DFT results

As measured, PtO2 (P-3m1) has a band gap of 1.3 eV (film, optical). When platinum dioxide (PtO2) (space group Pa-3, No. 205) is calculated with HSE06, the calculated Eg is 1.25 eV.

When palladium gold fluoride (Pd2AuF11) (space group Ibam, No. 72) is calculated with HSE06, the calculated Eg is 2.48 eV.

When Na2BaSi2O6 (space group P21) is calculated with GW (G0W0 from r2SCAN), the calculated Eg is 7.50 eV.

When rubidium gold lithium selenide (Rb2AuLiSe2) (space group C2/m, No. 12) is calculated with HSE06, the calculated Eg is 2.74 eV.

We ran r2SCAN+rVV10 on the Mn-Ga compound MnGa (space group Cmcm, No. 63) (applied [100]–[010] shear of +1.2%) and found that its calculated Eg is 0.00 eV.

We ran HSE06 on ReCl3 (space group P21/m) and found that its calculated Eg is 1.61 eV.

When thallium aluminum chromium sulfide (Tl2AlCr2S6) (space group C2/m, No. 12) is calculated with HSE06, the calculated Eg is 0.00 eV.

When FeGaF6 (space group R-3) is calculated with HSE06, the calculated Eg is 5.24 eV.

When ordered K0.5Li0.5NbO3 (space group R3, No. 146) is calculated with HSE06 (remark: doubtful), the calculated Eg is 4.08 eV.

We ran r²SCAN on the Ir-In-Ga compound Ir3InGa2 (space group P4/mmm, No. 123) and found that its calculated Eg is 0.00 eV.

We ran r2SCAN0 on Al3In3Ga2P2As6 (space group Cm) and found that its calculated Eg is 2.22 eV.

Experimentally, Na2SrSnS4 (R3c) has a band gap of 3.12 eV (trigonal). We ran HSE06 on Na2SrSnS4 (space group R3c) and found that its calculated Eg is 3.34 eV.

We ran r2SCAN+rVV10 on InSbS (space group R-3m) (remark: without spin-orbit coupling) and found that its calculated Eg is 0.08 eV.

We ran HSE06 on BaGeTeO6 (space group P312, No. 149) and found that its calculated Eg is 5.14 eV.

We ran r²SCAN on GaAl2As2Sb (space group I-4m2, No. 119) (at 6 GPa) and found that its calculated Eg is 1.30 eV.

Experimentally, Sc2O3 (Ia-3) has a band gap of 6.0 eV (approximate). We ran r2SCANh on scandium oxide (Sc2O3) (space group C2/m, No. 12) and found that its calculated Eg is 5.30 eV.

We ran HSE06 on chromium nitride (Cr8N) (space group P4_2/mnm, No. 136) and found that its calculated Eg is 0.00 eV.

Experiment gives unstrained AlP (F-43m) a band gap of 2.5 eV. When zincblende aluminum phosphide (applied [110]–[001] shear of +3%) is calculated with HISS, the calculated Eg is 2.47 eV.

We ran r2SCAN+U on FrCo(SO4)2 (space group P-1, No. 2) and found that its calculated Eg is 1.43 eV.

When rubidium indium actinium bromide (RbIn2AcBr6) (space group R3, No. 146) is calculated with r2SCAN+rVV10, the calculated Eg is 3.45 eV.

Experiment gives CsMgCl3 (P63/mmc) a band gap of 8.5 eV. We ran HSE06 on hexagonal cesium magnesium chloride and found that its calculated Eg is 6.69 eV.

When the (100) face of Ca-Au-Zn compound Ca6AuZn5 (space group Cmmm, No. 65) (7.7 Å thin film) is calculated with HSE06, the calculated Eg is 0.00 eV.

When Tl2HfCl2F4 (space group C2/m, No. 12) is calculated with r2SCAN+rVV10, the calculated Eg is 4.58 eV.

When EuBr3·6H2O (space group P2/c, No. 13) is calculated with HSE06, the calculated Eg is 2.18 eV.

We ran HSE06 on Na3TlPa2Te6 (space group C2/m) and found that its calculated Eg is 1.08 eV.

We ran GW (G0W0 from PBE) on TaMoS3Te (space group P3m1, No. 156) and found that its calculated Eg is 0.00 eV.

We ran r²SCAN on hafnium titanium indium boride (HfTi2InB) (space group P4/mmm, No. 123) and found that its calculated Eg is 0.00 eV.

We ran G0W0 with spin-orbit coupling on B4AsP3 (space group I-42m, No. 121) and found that its calculated Eg is 2.05 eV.

When Hg2WO4 (space group C2/c) is calculated with HSE06, the calculated Eg is 2.98 eV.

We ran HSE06 on YPS (space group P4/nmm, No. 129) and found that its calculated Eg is 0.00 eV.

When sodium beryllium lead phosphide (Na2BePbP2) (space group P3m1, No. 156) is calculated with MN12-SX, the calculated Eg is 1.05 eV.

When Tl2TeBr6 (P4/mnc) is measured, the optical gap is 2.06 eV (optical). When Tl2TeBr6 (space group P4/mnc, No. 128) is calculated with HSE06, corrected for spin-orbit coupling, the calculated Eg is 2.61 eV.